r²SCAN predicts that VWCN [R3m, no. 160] has a lattice constant a of 3.024 Å, a lattice constant c of 14.80 Å, a density of 11.09 g/cm³ and a mean distance to the nearest neighbour of 2.061 Å.
GGA-PBEsol predicts that Hg-site Cu (CuHg) in Cd₂HgS₃ [I4̄m2, no. 119] (1/5 substitution) has a lattice constant a of 4.103 Å, a lattice constant c of 17.38 Å, a mean distance from the doped site to its 4 nearest neighbours of 2.280 Å and a change in volume per atom of -2.737 %.
GGA-PBEsol predicts that zinc-blende beryllium selenide [F4̄3m, no. 216] (at 8 GPa) has a lattice constant a of 4.986 Å, a density of 4.714 g/cm³, a mean distance to the nearest neighbour of 2.159 Å, a shortest distance from Se to its first shell of neighbours of 2.159 Å, a longest distance from Se to its first shell of neighbours of 2.159 Å and a change in volume of -8.132 %. In the lab, BeSe (sphalerite, F-43m) at ambient pressure shows a = 5.139 Å (298 K) and a density of 4.315 g/cm³.
DFT-LDA predicts that RuNi [R3̄m, no. 166] (under biaxial strain of -1.6% in the (0001) plane) has a lattice constant a of 2.528 Å, a lattice constant c of 12.45 Å, a density of 11.54 g/cm³, a mean distance to the nearest neighbour of 2.528 Å, a shortest distance from Ni to its first shell of neighbours of 2.528 Å and a longest distance from Ni to its first shell of neighbours of 2.537 Å.
GGA-PBEsol predicts that WMoGeSi₃ [P4mm, no. 99] has a lattice constant a of 3.222 Å, a lattice constant c of 7.916 Å, a density of 8.826 g/cm³ and a mean distance to the nearest neighbour of 2.598 Å.
GGA-PBEsol gives AlB2-type HfB2 [P6/mmm] a lattice constant a of 3.127 Å, a lattice constant c of 3.447 Å, a density of 11.38 g/cm³ and a mean distance to the nearest neighbour of 2.036 Å. In the lab, it shows a = 3.142, c = 3.477 Å (AlB2 type) and a density of 11.2 g/cm³ (ceramic, bulk density).
GGA-PBEsol gives LiZnPS4 [I-4] (at 3 GPa) a lattice constant a of 5.549 Å, a lattice constant c of 8.730 Å, a density of 2.861 g/cm³, a mean distance to the nearest neighbour of 2.120 Å, a shortest distance from S to its first shell of neighbours of 2.043 Å and a longest distance from S to its first shell of neighbours of 2.334 Å. As measured, LiZnPS4 (I-4) at ambient pressure has a = 5.738, c = 8.914 Å (diffraction).
r²SCAN gives In substituting for Zn (site 2 of 2) in Zn2HfSnO6 [R3] (1 in 8) a lattice constant a of 5.324 Å, a lattice constant c of 14.26 Å, a mean distance from the doped site to its 3 nearest neighbours of 2.115 Å and a change in volume per atom of 2.374 %.